Simulation summary

LiNi3NbO6 (space group C2) by r2SCAN+U → mass density 5.66 g/cm3, formation energy ΔEcp relative to the most competing phases 78 meV/atom
Ni2Be9B (space group R3m) by r2SCAN → mass density 3.70 g/cm3, formation energy ΔEcp relative to the most competing phases 170 meV/atom, cohesive energy 4.21 eV atom⁻¹, density of states at the Fermi level 0.15 per eV per atom
Laves phase KBi₂ by r2SCAN+rVV10 → mass density 7.22 g/cm3, cohesive energy 2.40 eV atom⁻¹
TaPt₂Al (space group P4/mmm) by AM05 → atomic volume 15.0 Å³/atom
V₃GeC (space group Cmcm) by r2SCAN → net magnetization 0.00 μB/atom
Na2LiSn3 (space group I41/amd) by r2SCAN → mass density 4.58 g/cm3, formation energy ΔEcp relative to the most competing phases 14 meV/atom, cohesive energy 2.52 eV atom⁻¹, density of states at the Fermi level 0.27 per eV per atom
TaNbRu2 (space group P4/mmm) by LDA → heat of formation -0.26 eV atom⁻¹
LiMnPO₅ (space group C2) by r2SCAN+U → mass density 3.35 g/cm3
RuTcI₆ (space group R3) by r2SCAN+rVV10 → atomic volume 33.3 Å³/atom
NaF (space group P63/mmc) by HSE06 → atomic volume 15.1 Å³/atom; vs observed: NaF (Fm-3m): volume = 12.44 Å³/atom (303 K, diffraction)
TaW₂Cu (space group F4̄3m) by PET-OMAD-S (machine-learned potential) → heat of formation 0.24 eV atom⁻¹
10^20.7 cm⁻³ Nb-doped WSe₂ from growth at 1100 °C and anion share 0.6 by HSE06 defect energies with mass action → log10 hole carrier concentration (cm-3) 20.70, log₁₀ of the solubility C_sol in cm⁻³ 21.03, supersaturation of the dopant -0.228 eV
ω-Ti, -1% uniaxial strain along [1-100] by PET-OMAD-S (machine-learned potential) → strain energy 0.876 meV/atom, longitudinal stress in uniaxial tension (+) or compression (−) -1.650 GPa
NaCl-type NaBr by HSE06@PBE → calculated energy band gap 5.31 eV; vs observed: optical gap = 6.7 eV (lowest absorption peak)
TaI₂OF₅ (space group Cm) by HSE06 → calculated smallest valence-to-conduction band separation at the same k-point 2.60 eV
Sn₂S₃Te (space group P3m1), neutral Te-on-Sn antisite defect (Te_Sn) (next to 6 S), 24-atom cell, from the pure elements by PET-OMAD-S (machine-learned potential) (remark: doubtful: it includes the strain energy of another functional's geometry) → energy of formation 1.40 eV